| Compound | Space group | System | Functional | Remark | Result | measured |
|---|---|---|---|---|---|---|
| PtS₆SnZr | P3m1 | - | LAK | - | theoretical smallest direct gap 1.635 eV | - |
| CuMn₂O₅ | C2/c | - | Meep, on r2SCAN+U with the gap of HSE06 | - | polarization contrast ratio of the wire grid at a wavelength of 365 nm 11.6 dB; TM transmittance of the wire grid at 365 nm 78 % | - |
| LiPa₂Rb₃S₆ | C2/m | - | r2SCAN+rVV10 | - | magnitude of ms(Pa) with SOC 0.84 μB | - |
| Na2LiCeF8 | P2/m | - | HSE06 hybrid DFT | - | largest sphere-integrated F moment magnitude 0.48 μB | - |
| non-crystalline Ge₃₈Se₆₂ | - | - | a learned potential | - | mass density 4.279 g/cm^3; number of atoms per unit volume 33.661 atoms/nm³; average coordination number 2.768 | - |
| B₆GaHf₂ | P6/mmm | - | TM | - | V/N 10 Å³/atom | - |
| MgGaAlSe4 | I-4 | - | r2SCAN+rVV10 | - | rms thermal displacement of Se atoms parallel to c at 298 K 0.107 angstrom; Se RMS displacement ⊥ c at 298 K 0.106 angstrom | - |
| F₈Rb₂Rh | C2/m | - | HSE06 hybrid DFT | - | theoretical smallest direct band-gap energy Eg,dir 2.12 eV | - |
| N₃O₁₁RbU | R3̄c | - | r2SCAN meta-GGA | - | average on-site force constant of Rb 24 N/m; average on-site force constant of U 806 N/m; average on-site force constant of N 937 N/m; average on-site force constant of O 363 N/m | - |
| B₂Mg₃O₈Pd | C2/m | (100) face, terminated by O over Mg, O and B, from the bulk band edges | r2SCAN meta-GGA | - | surface electron affinity 4.9 eV | - |
| Ga4P3N | Pm-3m | - | PET-OMat-S (machine-learned potential) | - | isotropic aggregate VP 5.626 km/s; polycrystalline transverse sound velocity 2.912 km/s; elastic Debye temperature θD 389.4 K | - |
| Bi₀.₅Y₀.₅ScO₃/CaSnO₃ heterojunction on CaSnO₃(001) | - | - | a dielectric-dependent hybrid + SOC | this method failed a lab check: barrier for electrons | conduction-band edge of CaSnO3 above that of Bi0.5Y0.5ScO3 -1.000 eV | - |
| Te | R-3 | at 0.5 GPa | DFT (PBEsol) | without LO-TO splitting | highest Γ-point phonon frequency 126 1/cm | Te (P3221) at ambient pressure: highest zone-centre phonon = 141 cm⁻¹ (Raman at room temperature) |
| Sc9Sn3N2 | P-3m1 | - | r2SCAN meta-GGA | - | molecular-field ordering temperature 340 K; asymptotic Curie temperature 340 K | - |
| KMnCl3 | P21/m | (010) surface, 7.8 Å film | DFT (PBEsol) | not the ground state | maximum local spin moment 4.311 μB | - |
| Mg2FeH6 | Fm-3m | - | HSE06 hybrid DFT | - | ion-clamped dielectric constant 4.56; refractive index n 2.14; Δn 0.000; optical reflectivity at photon energies below Eg 0.131; electronic polarizability volume 8.33 Å³ per formula unit | - |